DFT results

Calculations on Ac<sub>3</sub>LuO<sub>4</sub>Se<sub>2</sub> (space group Cm, monoclinic) with DFT (PBEsol) yield a low-frequency dielectric constant of 15.8. With DFT (PBEsol), we obtain for Y<sub>2</sub>Cu<sub>3</sub>Zn<sub>8</sub>Ga<sub>6</sub> (space group R-3m, rhombohedral) a net spin moment of 0.00 μ_B/atom. With r2SCAN+rVV10 shifted to the HSE06 gap, we obtain for LaAs<sub>3</sub>S<sub>6</sub> (space group P2<sub>1</sub>/m, monoclinic) a principal refractive index at 589 nm (26° from a) of 3.06, a refractive index (589 nm, 44° from c) of 3.66 and a refractive index along the b axis at 589 nm of 4.12. Calculations on F on O's site in brownmillerite Sr2In2O5 (space group Ima2) (site 8c at 0.02 0.74 0.24, in the growth that favours it most) with r2SCAN with HSE06 band edges yield a formation energy with the Fermi level at midgap of -0.18 eV. Calculations on Ba<sub>6</sub>Te<sub>5</sub>S (space group C2/m, monoclinic) with r2SCAN+rVV10 yield a shear modulus of elasticity of 19.6 GPa, a Young modulus of 49.3 GPa, a negative ratio of transverse to axial strain of 0.26, a ρ<sub>calc</sub> of 5.00 g/cc, a bulk modulus (K) of 33.9 GPa and a Ranganathan–Ostoja-Starzewski anisotropy index of 1.4. With r2SCAN meta-GGA, we obtain for Ni<sub>2</sub>RhPtSi<sub>2</sub> (space group P4mm, tetragonal) a real part of the dielectric function at 633 nm of 6.8 and an absorptive part ε<sub>2</sub> of the complex permittivity for 633 nm light of 22. With r2SCAN+rVV10, we obtain for the neutral point defect V<sub>In</sub> in TlSe-type In<sub>0.5</sub>Ga<sub>0.5</sub>Te (In-rich limit) (remark: Another defect let the crystal relax to a form that is 18 meV per atom lower, so the crystal is unstable at 0 K, and these numbers are for the undistorted form) a formation energy before relaxation of 0.48 eV. Calculations on CrPd6Zn (space group P4/mmm) (spins parallel) with AM05 yield a mean atomic volume of 14.0 A^3/atom. With r2SCAN+rVV10 with HSE06 band edges, we obtain for the tetragonal Sr<sub>3</sub>Ti<sub>2</sub>O<sub>7</sub>(001)/orthorhombic Zn<sub>2</sub>SnO<sub>4</sub>(001) [spinel (100)] heterointerface a valence band discontinuity ΔE<sub>v</sub> (positive if higher in Sr<sub>3</sub>Ti<sub>2</sub>O<sub>7</sub>) of 0.102 eV and a conduction band discontinuity ΔE<sub>c</sub> (positive if higher in Sr<sub>3</sub>Ti<sub>2</sub>O<sub>7</sub>) of 0.738 eV. Calculations on GeSiSe<sub>3</sub> (space group C2/m, monoclinic) with HSE06 + SOC yield a thermopower of the undoped material at 900 K assuming DOS-proportional scattering of -740 uV/K. Calculations on the neutral point defect V<sub>Zr</sub> in ordered Hf<sub>0.5</sub>Zr<sub>0.5</sub>Au (space group P4mm, tetragonal) (Zr-rich limit) with r2SCAN meta-GGA (remark: ends as Au on Zr's site beside a vacancy of Au) yield a formation energy before relaxation of 3.98 eV and a net magnetic moment change Δμ of 0.0 μ_B. With r2SCAN meta-GGA, we obtain for La<sub>2</sub>RhGa<sub>12</sub> (space group P4/nbm, tetragonal) a Drude plasma frequency of 3.30 eV, a root-mean-square Fermi velocity of 6.57 ×10⁵ m/s, a resistivity–mean free path product (ρλ) of 31.6 ×10⁻¹⁶ Ω m², a min. plasma freq. of 2.04 eV, a maximum Drude plasma frequency of 3.78 eV and a ρλ product along the best axis of 24.3 ×10⁻¹⁶ Ω m². Calculations on Co<sub>2</sub>Cu<sub>2</sub>Ni<sub>3</sub> (space group Cm, monoclinic) with HSE06 hybrid DFT (remark: doubtful: the cell isn't fully relaxed) yield a density of electronic states g(E) within roughly 0.2 eV on either side of the Fermi level of 0.304 states/eV per atom, a spin polarisation near the Fermi level of -24.31 % and a largest on-site spin moment of 2.064 μ_B. Calculations on MgPd<sub>5</sub>Ag<sub>2</sub> (space group I4/mmm, tetragonal) with r2SCAN meta-GGA yield a Drude plasma frequency of 4.77 eV, a root-mean-square Fermi velocity of 4.36 ×10⁵ m/s, a resistivity–mean free path product (ρλ) of 12.6 ×10⁻¹⁶ Ω m², a min. plasma freq. of 4.04 eV, a maximum Drude plasma frequency of 5.09 eV and a ρλ product along the best axis of 10.9 ×10⁻¹⁶ Ω m². As measured, MgS (Fm-3m) has a volume of 17.61 Å³/atom (diffraction). With HSE06 hybrid DFT, we obtain for MgS (space group P4<sub>2</sub>/mnm, tetragonal) a mean atomic volume of 23.6 A^3/atom. Calculations on Ag<sub>2</sub>HgGeTe<sub>2</sub>S<sub>2</sub> (space group Fmm2, orthorhombic) with HSE06 + SOC yield a Seebeck tensor component S<sub>aa</sub> at room temperature without doping of -28 uV/K, a Seebeck tensor component S<sub>aa</sub> at 600 K without doping of 66 uV/K, a Seebeck tensor component S<sub>aa</sub> at 900 K without doping of 77 uV/K, a thermoelectric power of the undoped crystal parallel to the b axis at room temperature of -649 uV/K, a thermoelectric power of the undoped crystal parallel to the b axis at 600 K of -366 uV/K and a thermoelectric power of the undoped crystal parallel to the b axis at 900 K of -289 uV/K. With r2SCAN meta-GGA, we obtain for BP<sub>3</sub>N<sub>6</sub> (space group P2<sub>1</sub>/c, monoclinic) a low-frequency dielectric constant of 7.9. With r2SCAN+U, we obtain for MgCrF<sub>5</sub> (space group P2<sub>1</sub>2<sub>1</sub>2<sub>1</sub>, orthorhombic) an average partial charge on magnesium by Bader partitioning of 1.80 e, an average partial charge on chromium by Bader partitioning of 2.08 e and an average partial charge on fluorine by Bader partitioning of -0.78 e. With r2SCAN + SOC, we obtain for YCu<sub>2</sub>ScTe<sub>4</sub> (space group P2/m, monoclinic) (remark: The undoped crystal's own electrons and holes change the coefficient by 10 μV/K or more up to 10¹⁸ per cm³ at 300 K, up to 10¹⁹ at 600 K and up to 10²⁰ at 900 K, and the second set's often at heavier doping and lower temperature too. Those values hang on the gap, and on giving electrons and holes the same relaxation time. r2SCAN usually makes a gap too narrow. HSE06 gives these bands a gap of 0.49 eV) a S (undoped, third-best conducting axis, 300 K) of 89 uV/K, a S (undoped, third-best conducting axis, 600 K) of 101 uV/K and a S (undoped, third-best conducting axis, 900 K) of 77 uV/K. With r2SCAN+rVV10, we obtain for MnOF<sub>2</sub> (space group P4/mmm, tetragonal) (remark: doubtful: it includes the strain energy of another functional's geometry) a formation enthalpy of -2.22 eV/atom. With r2SCAN meta-GGA, we obtain for VWNi<sub>8</sub> (space group Pmmm, orthorhombic) a density of electronic states g(E) within roughly 0.2 eV on either side of the Fermi level of 1.377 states/eV per atom. With r2SCAN meta-GGA, we obtain for Ca2Pd6Bi (space group C2/m) a mean atomic volume of 19.7 A^3/atom. With r2SCAN meta-GGA, we obtain for HfFe<sub>4</sub>Ir (space group F-43m, cubic) a magnitude of the spin contribution to the hafnium magnetic moment in the presence of SOC of 0.34 μ_B, a magnitude of the spin contribution to the iron magnetic moment in the presence of SOC of 2.71 μ_B, a magnitude of the spin contribution to the iridium magnetic moment in the presence of SOC of 0.81 μ_B and a total spin mag. moment incl. SO coupling of 10.68 μB per formula unit. Calculations on PrAuGe (space group P6<sub>3</sub>mc, hexagonal) with r2SCAN meta-GGA yield a N(E<sub>F</sub>) with SOC of 0.28 per eV per atom.